rhombohedral Zn9Ag2Sr (space group R-3m) / r²SCAN / volume per atom 16 Å³/atom
hexagonal GaMnMoC (space group P6_3mc) / r²SCAN / volume per atom 12 Å³/atom
tetragonal ZnRh5Mn4 (space group P4/mmm) / r²SCAN / volume per atom 14 Å³/atom
monoclinic AlLiCs2AsP (space group C2/m) / r2SCAN+rVV10 / volume per atom 28 Å³/atom
orthorhombic PdPtHf2 (space group Amm2) / r2SCAN+SOC / volume per atom 19 Å³/atom
monoclinic LiNa3H4Se4 (space group P2) / r²SCAN / volume per atom 23 Å³/atom
trigonal Sn2SiS2Se4 (space group P3m1) / r2SCAN+D3(BJ) / volume per atom 24 Å³/atom
A-site-ordered perovskite Fe4Cu3NdO12 / r2SCAN+U / volume per atom 10 Å³/atom [experimental value: volume = 9.92 Å³/atom (300 K, diffraction)]
NbW2Ir3 (space group P4/mmm) / r²SCAN / volume per atom 15 Å³/atom
cubic Sc3SiC (space group Pm-3m) / BEEF-vdW / volume per atom 17 Å³/atom
K3LiNp2Te6 (space group C2/m) / r2SCAN+rVV10 / volume per atom 35 Å³/atom
tetragonal SnAlCuTe4 (space group I-4) / LAK / volume per atom 34 Å³/atom
defect chalcopyrite ZnGa2S4 (space group I-4) / revPBE+D3 / volume per atom 20 Å³/atom
orthorhombic Al2NiEr (space group Cmcm) / r²SCAN / volume per atom 17 Å³/atom
Zr2AlN (space group P63/mmc) / r²SCAN / volume per atom 16 Å³/atom
cubic NpInTl2O6 (space group Fm-3m) / r²SCAN / volume per atom 15 Å³/atom
hexagonal barium aluminate (space group P6_3) / r²SCAN / volume per atom 15 Å³/atom [experimental value: volume = 14.95 Å³/atom (diffraction)]
tetragonal MoTi5Si2 (space group P-4m2) / PET-MAD-S 1.6 (machine-learned potential) / volume per atom 15 Å³/atom
monoclinic Au2IrBa5 (space group C2/c) / r²SCAN / volume per atom 40 Å³/atom
orthorhombic CoTl3Cl6 (space group Cmc2_1) / r2SCAN+U+rVV10 / volume per atom 29 Å³/atom
pyrite-type magnesium ditelluride (space group Pa-3) / rMS-RPBEl / volume per atom 30 Å³/atom [experimental value: volume = 28.89 Å³/atom (diffraction)]
hexagonal Ni3LuSi2 (space group P6/mmm) / r²SCAN / volume per atom 13 Å³/atom
orthorhombic Ca4SbS2 (space group Cmcm) / r2SCAN+rVV10 / volume per atom 27 Å³/atom
B2 IrY (space group Pm-3m) / r²SCAN / volume per atom 20 Å³/atom [experimental value: volume = 19.65 Å³/atom (diffraction)]